Calculated properties

| Formula | Space group | Case | experimental value | Method | Remark | Calculated band-gap energy [eV] |
|---|---|---|---|---|---|---|
| MgTi5Sb2O16 | Cmmm | - | - | r2SCAN meta-GGA | - | 2.29 |
| YH₂Cl | No. 11 | - | - | r2SCAN+rVV10 | - | 3.50 |
| Rb2HfTeO6 | Fm-3m | - | - | HSE06 hybrid DFT | - | 3.98 |
| InSb | - | (110) film, about 9 Å thick | - | HSE06@PBE | - | 1.17 |
| ZnPbS₂ | No. 156 | - | - | HSE06@PBE | - | 1.40 |
| LiI | No. 225 | -1.5% biaxial strain in the (001) plane | unstrained LiI (Fm-3m): band gap = 6.0 eV | HSE06@PBE | - | 5.22 |
| Nb₂VN₃ | No. 187 | - | - | GGA-PBE | - | 0.00 |
| Mg₂BaSb₂ | No. 164 | - | - | HSE06@PBE | - | 1.36 |
| hexagonal La2O3 | P-3m1 | +1% uniaxial strain along [11-20], other dimensions held | unstrained La2O3 (P-3m1): band gap = 5.5 eV | PBE+D3(BJ) | - | 3.85 |
| Be₂AcLuSi₂ | No. 194 | - | - | r2SCAN meta-GGA | - | 0.00 |
| WNa₂O₄ | No. 15 | - | - | r2SCAN meta-GGA | - | 4.33 |
| Li₃MgO₅P | No. 33 | - | - | r2SCAN meta-GGA | - | 5.33 |
| LiKTe | No. 187 | - | - | HSE06 hybrid DFT | - | 2.93 |
| Bi₂Rb₂S₃F₂ | No. 12 | - | - | DD-r2SCANH with spin-orbit coupling | - | 1.64 |
| In₃Pd₄Tm | No. 229 | - | - | GGA-PBE | 4f levels left out | 0.00 |
| BiPbO₂I | No. 63 | - | BiPbO2I (tetragonal, I4/mmm): band gap = 1.92 eV (powder, UV-Vis diffuse reflectance) | HSE06 hybrid DFT | - | 2.89 |